SrCaY4S8 [R3m], neutral S vacancy (next to 1 Sr and 3 Y), 28-atom cell by OFR2 -> theoretical largest energy gap near the Fermi level 1.919 eV, theoretical occupied-unoccupied gap 0.539 eV
K₂ThBr₆ [No. 162] by MS-B86bl -> theoretical band gap E_g 4.38 eV
GeO2 [Ama2], In substituting for Ge, 1 in 12 by r²SCAN+rVV10 -> theoretical largest energy gap near the Fermi level 3.207 eV, theoretical occupied-unoccupied gap 0.584 eV [lab value: undoped GeO2 (amorphous): optical gap = 5.6 eV (absorption edge, fused glass)]
chalcopyrite CdGeP₂ [No. 122], I4̄2d configuration by HSE06 -> theoretical band gap E_g 1.79 eV [lab value: CdGeP2 (chalcopyrite, I-42d): band gap = 1.72 eV]
CaPd₂Au₃ [No. 191] by r²SCAN -> intraband plasma frequency 5.33 eV, rms electron group velocity at E_F 9.11 ×10⁵ m/s, resistivity–mean free path product (ρλ) 16.7 ×10⁻¹⁶ Ω m², minimum unscreened plasma frequency 5.04 eV, ω_p,max 5.47 eV, ρλ product along the best axis 16.4 ×10⁻¹⁶ Ω m²
LaPd₆Au [No. 123] by r²SCAN -> number of electrons in occupied 5d states per Au atom 9.7, occupied Au 5d band center relative to the Fermi level -3.92 eV
kesterite Cu₂ZnSnSe₄ by r²SCAN -> mean atomic volume 23.1 A^3/atom [lab value: Cu2ZnSnSe4 (I-42m): volume = 22.93 Å³/atom (diffraction)]
ZrCu2Zn3 [P63/mmc] by r²SCAN -> principal EFG component V_zz at the Zr site -5.25 ×10²¹ V/m², quadrupole asymmetry parameter for zirconium 0.00, size of the Zr NMR quadrupolar coupling C_Q 22.3 MHz, highest nuclear quadrupole resonance frequency of zirconium 6.70 MHz, principal EFG component V_zz at the Cu site -0.18 ×10²¹ V/m², quadrupole asymmetry parameter for copper 0.00